TiAgAl2 (P4/mmm) by EAM (force field) (remark: doubtful: it relaxed to a cell whose proportions differ from the given one's by over 8%) -> min. optical phonon freq. at Γ (imag. as negative) 117.9 cm⁻¹
cubic molybdenum (Mo) (#229), at 15 GPa by DFT-r2SCAN -> electron-phonon coupling strength λ 0.403, electron mean free path (EMFP) at 300 K 14.59 nm [measured: Mo (bcc, Im-3m) at ambient pressure: electron–phonon coupling constant 0.41 (by McMillan's formula, from McMillan equation with mu* = 0.13)]
tetragonal Li11O8P (#111) by DFT-r2SCAN -> calculated min. direct gap 4.82 eV
TiH (Fm-3m) by DFT-r2SCAN -> formation energy from the elements -0.36 eV per atom
cubic RuPo2 (#205) by DFT-r2SCAN -> V/N 25.0 Å³/atom
triclinic MoTiMn2O6 (#1) by r2SCAN+U -> max. atomic moment 4.15 Bohr magnetons, saturation magnetisation μ_0M_s 0.00 T, ferromagnetic stabilization energy relative to the lowest competing magnetic order -42 meV per magnetic atom
tetragonal ordered MgAgSb0.5As0.5 (#115) by DFT-PBEsol -> V/N 21.2 Å³/atom
C15 Ir2Ca (#227), on the lattice of YIr2 by optB86b-vdW -> electronic density of states near the Fermi level (within about 0.2 eV) 0.979 states/eV per atom
rhombohedral manganese selenide (MnSe) (#166), -2% biaxial strain in the (0001) plane by PBEsol+U (remark: doubtful: it includes the strain energy of another functional's geometry) -> ΔE vs. the undeformed cell 11.44 meV atom⁻¹
Y3InSb4O16 (P2), temperature: 300, carriers: electrons, doping: 19 by DFT-r2SCAN -> electron mobility μ_e at 300 K along the second-highest-mobility axis (AMSET) 80 cm² V⁻¹ s⁻¹, relative contribution of polar optical phonons to electron scattering in the pure crystal at 300 K 97 %, electron POP scattering rate at 300 K (undoped crystal) 54.9 per ps, AMSET-calculated mobility at 300 K for an electron concentration of 10¹⁹ cm⁻³ 86 cm² V⁻¹ s⁻¹, electrical conductivity σ calculated with AMSET for 10¹⁹ cm⁻³ electron doping at 300 K 137 S/cm, conduction-band deformation potential 5.3 eV
trigonal AlGa2N3 (#156), +2.4% biaxial strain in the (10-10) plane by HSE06@PBE -> calculated E_g^dir 2.990 eV [measured: AlGa2N3 (alloy, P63mc): band gap 4.09 eV (film, photoluminescence peak)]
hexagonal Ga2ZnGeO6 (#187) by LAK -> calculated E_g 0.00 eV
orthorhombic AlSbTe (#26) by r2SCANh -> formation energy from the elements -0.39 eV per atom
CsTlI2F4 (R-3m) by DFT-r2SCAN -> density ρ 5.55 g/cc, energy relative to competing phases 132 meV atom⁻¹, energy of cohesion 2.77 eV per atom
Th2UO6 (P-3m1) by DFT-r2SCAN -> formation energy from the elements -4.01 eV per atom
trigonal HgCd2F6 (#164), +3% biaxial strain in the (0001) plane, other dimensions held by DFT-r2SCAN -> calculated E_g 2.43 eV